Simulation summary

Hf₂S₃Se (Pm, no. 6) / rVV10 / average volume per atom: 24 Å³ per atom
In4P2NSb (Pmm2) / GGA-PBEsol / average volume per atom: 24 Å³ per atom
Li₂PoO₃ (Cmme, no. 67) / r2SCAN+rVV10 / average volume per atom: 15 Å³ per atom
NiCdK₂F₆ (Fm3̄m, no. 225) / r2SCAN+U / average volume per atom: 15 Å³ per atom
BaMgAsH (P4/nmm) / r²SCAN / average volume per atom: 23 Å³ per atom
Nb₁₉Ge₅ (Pmmm, no. 47) / r²SCAN / average volume per atom: 17 Å³ per atom
Zr3C2Si (P63/mmc) / vdW-DF2 / average volume per atom: 16 Å³ per atom
MoW₃Te₂Se₂S₄ (P3m1, no. 156) / r2SCAN+rVV10 / average volume per atom: 20 Å³ per atom
Bi₄Na₂O₇ (C2/c, no. 15) / r2SCAN+rVV10 / average volume per atom: 18 Å³ per atom
Y2AgMg (Fm-3m) / GGA-PBEsol / average volume per atom: 25 Å³ per atom
BeHfB (P6̄m2, no. 187) / r²SCAN / average volume per atom: 11 Å³ per atom
LiRbCl₂ (Cmcm, no. 63) / HSE / average volume per atom: 27 Å³ per atom
Al₄Ir₄Sr₃ (I4̄3m, no. 217) / r²SCAN / average volume per atom: 21 Å³ per atom
Fe₂HgKI₈ (P1̄, no. 2) / r2SCAN+U+rVV10 / average volume per atom: 39 Å³ per atom
CePt2 (Fd-3m) / PBE0 / average volume per atom: 20 Å³ per atom
Au₂SiSe₃ (Cmc2₁, no. 36) / PET-OMAD-S (machine-learned potential) / average volume per atom: 25 Å³ per atom
C₉H₃N₃ (P2₁, no. 4) / r2SCAN+rVV10 / average volume per atom: 13 Å³ per atom [experiment: volume = 13.44 Å³/atom (173 K, diffraction)]
C₁₂H₁₀Cl₂N₆O₈ (P1̄, no. 2) / r2SCAN+rVV10 / average volume per atom: 10 Å³ per atom [experiment: volume = 11.01 Å³/atom (293 K, diffraction)]
LuFClI (R3m) / r2SCAN+D3(BJ) / average volume per atom: 24 Å³ per atom
rock-salt europium sulfide / B3LYP / average volume per atom: 28 Å³ per atom [experiment: volume = 26.58 Å³/atom (diffraction)]
SiSn (I4̄, no. 82), under biaxial strain of +1.6% in the (001) plane / GFN1-xTB (tight binding) / average volume per atom: 27 Å³ per atom
YGaSe2 (R-3m) / r2SCAN+rVV10 / average volume per atom: 26 Å³ per atom
VMgCaI₆ (P312, no. 149), under biaxial strain of -1% in the (0001) plane / MACE-MPA-0+D3(BJ) (machine-learned potential) / average volume per atom: 35 Å³ per atom
CdZnSr₂O₂Te₂ (Cm, no. 8) / GGA-PBEsol / average volume per atom: 24 Å³ per atom